DFT results

C incorporated on the O sublattice (CO) in cubic Sc₂O₃ (Ia-3) was studied in r²SCAN with HSE06 band edges, where its ε(+2/+1) − Ev equals 2.87 eV and its Ec − ε(+2/+1) equals 2.82 eV.

Within r2SCAN, Ti₃NS₃ (P2₁/m) is found to have a PDOS(EF) of titanium 3d orbitals per eV per atom of Ti of 0.89, a PDOS(EF) of nitrogen 2p orbitals per eV per atom of N of 0.067 and a PDOS(EF) of sulfur 3p orbitals per eV per atom of S of 0.10.

Within r2SCAN, NaCaFeReO₆ (P2₁) is found to have a largest site-resolved magnetic moment of 3.72 μ_B, a Js of 0.42 T, an abs(P(EF)) of 100 % and a ferromagnetic stabilization energy relative to the lowest competing magnetic order of 11 meV per magnetic atom.

Ag₂GeS₃ (Cmc2₁) was studied in evGW0@r²SCAN, where its calculated band gap equals 1.54 eV. In experiments on it, the optical gap is 2.04 eV (extrapolated as for an indirect gap, at an unstated temperature, by diffuse reflectance, on a polycrystalline sample).

Within r2SCAN, Ag₂CdGeS₄ (Pna2₁) is found to have a wavenumber ν̃ of the most intense IR line of 365 cm-1, an IIR of the strongest band of 299 km/mol, a total infrared absorption intensity of 1940 km/mol and a highest polar LO phonon frequency of 399 cm-1.

Zn₄IrCu (I4/mmm) was studied in LDA, where its formation enthalpy equals -0.06 eV per atom.

V₅AlC₂ (Immm) was studied in PBEsol, where its Debye temperature derived from elastic moduli equals 644.7 K.

A (021)-oriented surface of Ca₃Au (Pnma) was studied in r2SCAN, where its electron work function equals 2.85 eV.